According to hybrid DFT (HSE06), ordered Ga0.5Al1.5O3 in P-1, No. 2 has a calculated min. direct gap of 5.93 eV and a calculated E_g (with SOC) of 5.77 eV. Experiment gives Ga0.5Al1.5O3 (alloy, R-3c) a band gap of 7.88 eV (film, XPS energy-loss onset).

According to hybrid DFT (HSE06), CaLaCuGaO5 in Cm, No. 8 has a calculated min. direct gap of 3.65 eV.

According to hybrid DFT (HSE06), Sc2Se3 in R-3m, No. 166 has a calculated min. direct gap of 2.72 eV and a calculated E_g (with SOC) of 2.01 eV. In experiments on Sc2Se3 (Fddd), the band gap is 2.13 eV.

According to hybrid DFT (HSE06), Ac2HfN2Se2 in I4/mmm has a calculated min. direct gap of 2.07 eV, a calculated E_g (with SOC) of 1.79 eV and a calculated lowest direct bandgap including spin-orbit interaction of 1.87 eV.

At the DFT (r2SCAN) level, NaVOF4·H2O in Pna2_1, No. 33 shows a calculated min. direct gap of 3.53 eV.

At the hybrid DFT (HSE06) level, CdIn2Se4 in P-42m, No. 111 shows a calculated min. direct gap of 1.82 eV and a calculated E_g (with SOC) of 1.69 eV. When it is measured, the smallest direct gap is 1.72 eV (photocurrent spectral response in a photoelectrochemical cell) and the band gap is 1.55 eV (α, indirect, photoconductivity).

At the hybrid DFT (HSE06) level, SrSi(BO3)2 in R-3, No. 148 shows a calculated min. direct gap of 7.69 eV and a calculated E_g (with SOC) of 7.51 eV.

At the hybrid DFT (HSE06) level, cubic ZrOS shows a calculated min. direct gap of 4.26 eV, a ρ of 4.99 g/cc and a decomposition energy ΔE_d (compound minus competing phases) of -21 meV/atom. Experimentally, it has a density of 4.87 g/cm³ (cubic).

At the DFT (r2SCAN) level, BaAg(SO4)2 in C2/m, No. 12 shows a calculated min. direct gap of 0.89 eV.

According to hybrid DFT (HSE06), PbTi2O6 in Pbcn, No. 60 has a calculated min. direct gap of 3.38 eV and a calculated E_g (with SOC) of 3.32 eV.

According to DFT (r2SCAN), Sc2GaF9 in P-3m1, No. 164 has a calculated min. direct gap of 7.25 eV.

According to r2SCANh, MgZrN2 in I4_1/amd, No. 141 has a calculated min. direct gap of 1.62 eV, a calculated E_g (with SOC) of 1.60 eV, a ρ of 5.24 g/cc and a decomposition energy ΔE_d (compound minus competing phases) of -123 meV/atom.

According to hybrid DFT (HSE06), Tl2PbCl8 in C2/m, No. 12 has a calculated min. direct gap of 3.21 eV, a calculated E_g (with SOC) of 2.87 eV and a calculated lowest direct bandgap including spin-orbit interaction of 3.18 eV.

According to hybrid DFT (HSE06), PtBr4 in P2/c has a calculated min. direct gap of 1.93 eV, a calculated E_g (with SOC) of 1.80 eV and a calculated lowest direct bandgap including spin-orbit interaction of 1.91 eV.

At the hybrid DFT (HSE06) level, Pb3CuGe5O14 in C2/c, No. 15 shows a calculated min. direct gap of 3.96 eV and a calculated E_g (with SOC) of 3.66 eV.

According to DFT (r2SCAN), PdAlF7 in C222_1, No. 20 has a calculated min. direct gap of 1.62 eV.

According to hybrid DFT (HSE06), ZrSnO4 in I4_1md, No. 109 has a calculated min. direct gap of 4.05 eV.

According to r2SCAN+U, NaVO2 in C2/m, No. 12 has a calculated min. direct gap of 1.51 eV.

At the hybrid DFT (HSE06) level, KMo2S4 in P2, No. 3 shows a calculated min. direct gap of 1.14 eV and a calculated E_g (with SOC) of 0.70 eV.

According to hybrid DFT (HSE06), CsThSe2Cl in P2_1/m, No. 11 has a calculated min. direct gap of 3.25 eV, a calculated E_g (with SOC) of 3.09 eV and a calculated lowest direct bandgap including spin-orbit interaction of 3.14 eV.

According to r2SCAN+rVV10, CaMg2Bi2 in P-3m1, No. 164 has a calculated min. direct gap of 1.16 eV.

According to DFT (PBE), gamma-AgI has a calculated min. direct gap of 1.34 eV. Measurements on it find a band gap of 2.82 eV (sphalerite, 300 K, direct).

At the hybrid DFT (HSE06) level, KPuMo2O8 in P-3m1 shows a calculated min. direct gap of 2.59 eV.

According to hybrid DFT (HSE06), Mg6GeO8 in Fm-3m, No. 225 has a calculated min. direct gap of 6.18 eV and a calculated E_g (with SOC) of 6.17 eV.